With GGA-PBEsol, we obtain for AlB2-type zirconium diboride a lattice constant a of 3.155 Å, a lattice constant c of 3.506 Å, a density of 6.199 g/cm³ and a mean distance to the nearest neighbour of 2.057 Å. Experiment gives it a = 3.17 Å (AlB2 type) and a density of 6.1 g/cm³ (pore-free). Calculations on HgTe (space group F-43m) (at 8 GPa) with r²SCAN yield a lattice constant a of 6.278 Å, a density of 8.810 g/cm³, a mean distance to the nearest neighbour of 2.718 Å, a shortest distance from Hg to its first shell of neighbours of 2.718 Å, a longest distance from Hg to its first shell of neighbours of 2.718 Å and a change in volume of -13.06 %. As measured, HgTe (F-43m) at ambient pressure has a density of 8.1 g/cm³. As measured, HgTe (zincblende, F-43m) at ambient pressure has a = 6.434 Å. Calculations on zinc telluride (ZnTe) (P = 2 GPa) with GGA-PBEsol yield a lattice constant a of 5.997 Å, a density of 5.945 g/cm³, a mean distance to the nearest neighbour of 2.597 Å, a shortest distance from Zn to its first shell of neighbours of 2.597 Å, a longest distance from Zn to its first shell of neighbours of 2.597 Å and a change in volume of -3.518 %. Measurements on ZnTe (F-43m) at ambient pressure find a = 6.1 Å (300 K). Measurements on ZnTe (zincblende, F-43m) at ambient pressure find a density of 5.7 g/cm³. Calculations on an Al dopant on a Ge site in GeSi2N4 (space group #9) (substitution level 1/4) with GGA-PBE yield a lattice constant a of 6.575 Å, a lattice constant b of 9.393 Å, a lattice constant c of 5.719 Å, a mean distance from the doped site to its 4 nearest neighbours of 1.857 Å and a change in volume per atom of 0.117 %. Calculations on SrGaSiH (space group P3m1) (+2% biaxial strain in the (0001) plane) with GGA-PBEsol yield a lattice constant a of 4.232 Å, a lattice constant c of 4.756 Å, a density of 4.196 g/cm³, a shortest distance from Sr to its first shell of neighbours of 2.475 Å and a longest distance from Sr to its first shell of neighbours of 2.475 Å. Experiment gives unstrained SrGaSiH (P3m1) a = 4.188, c = 5.003 Å (diffraction). With GGA-PBEsol, we obtain for Fe3Ni2Co (space group #156) a lattice constant a of 3.941 Å and a lattice constant c of 4.844 Å. Calculations on ZnCa2N2 (space group #139) (P = 8 GPa) with GGA-PBEsol yield a lattice constant a of 3.439 Å, a lattice constant c of 12.21 Å, a density of 3.991 g/cm³, a mean distance to the nearest neighbour of 2.011 Å, a shortest distance from Ca to its first shell of neighbours of 2.331 Å and a longest distance from Ca to its first shell of neighbours of 2.438 Å. Experiment gives ZnCa2N2 (I4/mmm) at ambient pressure a = 3.583, c = 12.658 Å. Calculations on NaCl-type scandium antimonide with GGA-PBEsol yield a lattice constant a of 5.810 Å, a density of 5.646 g/cm³, a mean distance to the nearest neighbour of 2.905 Å and a mean distance from Sb to its 6 nearest neighbours of 2.905 Å. Experimentally, it has a = 5.838 Å (diffraction).